Calculated properties

According to r2SCAN, V2C (Pnma, no. 62) has a principal EFG component Vzz at the C site of -0.32 ×10²¹ V/m² and a η of the EFG at C of 0.69.
At the r2SCAN level, CdPdRh2O6 (Cmmm, no. 65) shows an absorption cross section per particle volume (C_abs/V) for a small sphere immersed in water, 400 to 700 nm of 9.2 μm²/μm³ and an absorption cross section per particle volume (C_abs/V) for a small sphere immersed in water, 700 to 1350 nm of 8.2 μm²/μm³.
At the r2SCAN level, Ca3Hf2TiAs6 (C2/m, no. 12) shows a N(EF) with SOC of 0.15 per eV per atom.
According to r2SCAN+rVV10, an Ag (110) contact to ML WSSe (S side down) has an unrelaxed W_sep of 0.731 J m⁻², an interlayer distance of 2.52 Å and a work function Φ of the contact of 4.12 eV.
In experiments on LiCN (Pnma), the volume is 17.69 Å³/atom (diffraction). At the PBEsol level, LiCN (Pnma, no. 62) shows an average volume per atom of 17.4 Å^3/atom.
At the r2SCAN+rVV10 level, C8H20Cl2N2O3Pt (P-1, no. 2) shows a hull distance of 170 meV/atom, a cohesive energy per atom of 4.14 eV per atom, a mass density of 2.37 g/cc and a SOC-corrected formation energy of -0.387 eV per atom.
According to r2SCAN+rVV10, C10H22N4O10 (C2) has an electron density-of-states effective mass of 7.9 m0, an effective conduction band density of states (300 K) of 5.6e+20 cm⁻³, an energy separation to the next conduction band of 1.13 eV, an effective mass (holes) of 14 m0, a hole DOS mass mdh of 12 m0 and an effective density of states at the valence band edge at room temperature of 1.1e+21 cm⁻³.
At the r2SCAN+rVV10 level, C12H6O2S2 (P21/c, no. 14) shows a 44 component of the elastic stiffness tensor in Voigt notation of 7.2 GPa, a 55 component of the elastic stiffness tensor in Voigt notation of 13.6 GPa, a 66 component of the elastic stiffness tensor in Voigt notation of 2.1 GPa, a 15 component of the elastic stiffness tensor in Voigt notation of 8.3 GPa, a 25 component of the elastic stiffness tensor in Voigt notation of -1.8 GPa and a 35 component of the elastic stiffness tensor in Voigt notation of 1.0 GPa.
At the r2SCAN level, LuCuO2 (P63/mmc) shows a self-trapping energy EST of a hole of 0.13 eV and a hole polaron level above the VBM of 0.73 eV.
At the r2SCAN level, Ca6ZrO8 (Fm-3m) (at 600 K) shows a frequency at which the normalised accumulated lattice thermal conductivity reaches 50% of 76 1/cm and a frequency at which the normalised accumulated lattice thermal conductivity reaches 90% of 211 1/cm.
At the r2SCAN+U level, Sr2Co2O5 (P1, no. 1) shows a hull distance of 17 meV/atom and a mass density of 5.24 g/cc.
At the r2SCAN level, Ca2PdZn3Ga4 (P-4m2, no. 115) shows a 450 nm reflectance of 51 %, a 550 nm reflectance of 66 %, a 633 nm reflectance of 74 % and a 650 nm reflectance of 75 %.
At the r2SCAN level, W2Ga5 (P4/mbm, no. 127) (remark: without LO-TO splitting) shows a top zone-centre optical mode of 267 1/cm.
At the r2SCAN level, Zr4CoC2 (Cmcm, no. 63) shows a 44 component of the elastic stiffness tensor in Voigt notation of 89.6 GPa, a 55 component of the elastic stiffness tensor in Voigt notation of 92.1 GPa and a 66 component of the elastic stiffness tensor in Voigt notation of 117 GPa.
At the r2SCAN+rVV10 level, C8H10MnN12 (P-1) shows a 45 component of the elastic stiffness tensor in Voigt notation of -8.0 GPa, a 46 component of the elastic stiffness tensor in Voigt notation of -0.4 GPa and a 56 component of the elastic stiffness tensor in Voigt notation of 0.6 GPa.
At the r2SCAN+rVV10 with HSE06 band edges level, a F substitutional on S in MoSeS (P-6m2, no. 187) (in the growth limit that most favours this defect) shows a defect formation energy at the valence band maximum (q = +1) of 1.09 eV, a defect formation energy at the valence band maximum (q = 0) of 1.42 eV and a defect formation energy at the valence band maximum (q = -1) of 2.63 eV.